Ga₂CoTi₈ (space group Immm) by r2SCAN => per-atom electron population of the occupied Ga(4p) states 2.8, E_F-referenced center of mass of the occupied Ga 4p partial DOS -2.52 eV
AmFr₂B₂O₇ (space group C2/c) by r2SCAN => J_s 0.16 T
YbCuAl2 (space group R-3m) by r2SCAN => elastic shear modulus 57.2 GPa, Young's modulus E 140 GPa, transverse contraction ratio 0.22, D_calc 6.81 g/cm^3, bulk modulus B 84.0 GPa, universal anisotropy index A^U 0.03
In3PtSn8 (space group Pm-3m) by r2SCAN => theoretical bandgap energy 0.0 eV
AgCuIn2Se4 (space group I-42m) by r²SCAN+rVV10 => interband contribution to ε_2 at 0.5 eV 3.0, interband contribution to ε_2 at 0.75 eV 2.8, interband contribution to ε_2 at 1 eV 2.7, interband contribution to ε_2 at 1.25 eV 2.9, interband contribution to ε_2 at 1.5 eV 3.6, interband contribution to ε_2 at 2 eV 5.1
titanite-type CaSi₂O₅ (space group C2/c) by PBE0 => volume 10 Å³ per atom [expt.: volume 10.00 Å³/atom (diffraction)]
ZnLa₃O (space group Pm3̄m) by r²SCAN+rVV10 (remark: metallic, and in good metals electrons carry most of the heat) => bulk-to-shear modulus ratio 1.91, longitudinal speed of sound 4.22 km/s, shear-wave speed c_s 2.34 km/s, Debye sound velocity v_D 2.61 km/s, Debye temperature θ_D 266 K, minimum lattice contribution to the thermal conductivity 0.58 W/(m K)
KSbO₃ (space group R3̄), temp. 300 K by r2SCAN => median free path of the heat carriers 37 nm, median heat-carrier speed 3.1 km/s, median τ of heat-carrying phonons 12 ps
Al₂MnBr₂Cl₆ (space group C2/m) by HSE06 => theoretical bandgap energy 5.3 eV
C₁₄H₉CuN₆S (space group Ama2) by r²SCAN+rVV10 => theoretical bandgap energy 0.6 eV
SrSc3(BO3)4 (space group R32), (01-12) surface, ending in half a plane of O over ScB, half a plane of O and O by r2SCAN => perpendicular relaxation of the outermost oxygen atoms away from the slab's central plane -0.13 Å
In₃AgP₂Se₂ (space group P4̄m2) by MACE-MPA-0 (machine-learned potential) => compression modulus 51 GPa
Pt₅RuTi₂ (space group Pbam) by r2SCAN => compression modulus 263 GPa
3C-Ag(111) on top of layered hexagonal MgMoN₂(0001) by r²SCAN+rVV10 => closest atomic contact across the interface 2.80 Å, interface dipole 1.01 eV
beta-CrAsO₄ by r²SCAN+U => energy above hull (E_hull) 19 meV/atom, D_calc 4.70 g/cm^3
Rh₃PdNa₃S₈ (space group R3̄m) by r2SCAN => nearest-neighbour Rh–S distance 2.39 Å, nearest-neighbour Pd–S distance 2.41 Å, nearest-neighbour Na–S distance 2.86 Å
Ru₂Ho₃Ge₃ (space group Cmcm) by r2SCAN => Ho-5d N(E_F) per eV per Ho atom 0.39, Ru-4d N(E_F) per eV per Ru atom 0.50, Ge-4s N(E_F) per eV per Ge atom 0.019, Ge-4p N(E_F) per eV per Ge atom 0.18
RhP₃ (space group Im3̄) by r2SCAN => volume-specific absorption cross-section σ_abs/V of a small sphere in H₂O (400–700 nm) 3.4 μm²/μm³, volume-specific absorption cross-section σ_abs/V of a small sphere in H₂O (700–1350 nm) 0.38 μm²/μm³
1T-VCl₂ by r²SCAN0 => m_spin(V) 2.52 μB
Al₂InSb₃ (space group I4̄m2) by HSE06 => theoretical bandgap energy 1.5 eV
NaCl-type PaAs(100) on top of half-Heusler LiAlSi(110) by r²SCAN+rVV10 => closest atomic contact across the interface 2.51 Å, interface dipole -0.55 eV
SnAl₂FeO₆ (space group P1) by r²SCAN+U => electron mass 14° off the ab-plane normal 0.43 mₑ, electron mass transverse to that direction 0.38 mₑ
TlRh₂Ce₂ (space group P4/mbm) by r2SCAN => maximum ρλ over the transport axes 21.4 ×10⁻¹⁶ Ω m²
LuSrRbTeO₆ (space group F4̄3m) by r2SCAN => volume 14 Å³ per atom
SnInMg₆ (space group P4/mmm) by r2SCAN => unscreened plasma frequency 6.91 eV, square root of the mean-square Fermi velocity 10.6 ×10⁵ m/s, ρ·λ 11.4 ×10⁻¹⁶ Ω m², smallest intraband plasma frequency 6.69 eV, largest principal value of ω_p 7.02 eV, ρλ along the most favorable axis 11.1 ×10⁻¹⁶ Ω m²
(102̄) YP₅ surface (space group P2₁/m), half a layer of P termination above YP₂, from the bulk band edges by HSE06 => surface ionization potential 6.0 eV
Ga₆InP₇ (space group Imm2), neutral P vacancy defect (site 1 of 4), 28-atom supercell, elemental reference states by PET-OMat-S (machine-learned potential) => energy of formation 3.1 eV
RbAgIrF6 (space group C2) by r2SCAN => average spin moment per Ir atom including induced moments 1 μB
SrAg4F12 (space group Im-3m) by r2SCAN => density of states at the Fermi level 0.35 per eV per atom
ScOBr/Cu₂WS₄ vdW heterojunction by r²SCAN+rVV10 with HSE06 band edges => band offset CBM(ScOBr) − CBM(Cu₂WS₄) 0.619 eV
B2 ThTe by r²SCAN+rVV10 => interband contribution to ε_2 at 3 eV 4.9, interband contribution to ε_2 at 5 eV 9.2
Bi₃LaCa₃ (space group P2₁3) by r²SCAN+rVV10 => mean atoms-in-molecules (AIM) basin volume for Ca 15.9 Å³, mean atoms-in-molecules (AIM) basin volume for La 25.6 Å³, mean atoms-in-molecules (AIM) basin volume for Bi 51.4 Å³